Simulation summary

r2SCAN gives monoclinic LaY2N3 (C2/m, monoclinic) an electrons per atom (filled shells, N 2p) of 4.1 and a band centre from the valence band top (filled shells, N 2p) of -1.40 eV.

PBEsol+DMFT predicts that Co3Cu2AgIn2 (R3m) has a computed band gap of 0.00 eV.

HSE06 gives the triclinic La5MnOs3O16(010) surface (P-1, triclinic) (terminated by 2 O over 2 O and OsO, from the bulk band edges) a surface ionization energy of 6.35 eV.

r2SCAN gives IrAuZn (P4/nmm) a field gradient Vzz (Zn) of -2.39 ×10²¹ V/m², a field gradient's asymmetry (Zn) of 0.00, a quadrupole coupling size (Zn) of 7.05 MHz and a highest NQR line (Zn) of 2.11 MHz.

r2SCAN with HSE06 band edges predicts that a Rb vacancy defect in ABW-type RbAlSiO4 (in the growth that favours it most) (remark: further charges may be stable) has a formation energy with Fermi level in mid gap of 0.37 eV.

RPBE predicts that monoclinic Pb7Bi4Se13 (C2/m, monoclinic) (remark: it relaxed far from the starting structure) has a volume of 32.6 Å³ per atom. In the lab, it shows a volume of 28.43 Å³/atom (100 K, diffraction).

r2SCAN+U+rVV10 predicts that hexagonal K3V2Cl9 (P6_3/mmc, hexagonal) has an energy above hull of 3 meV/atom and a density of 2.54 g/cm³.

r2SCAN predicts that orthorhombic ordered Ba0.5Ca0.5Cu5 (Pmmm, orthorhombic) has a unscreened plasma energy of free electrons of 4.56 eV, a least unscreened plasma energy over polarisations of 3.64 eV, a lowest plasmon of 7.40 eV, a plasmonic quality −ε1/ε2 at 633 nm of 0.84, a sunlight absorbed by an opaque piece of 30 % and a daylight through a 10 nm film of 38 %.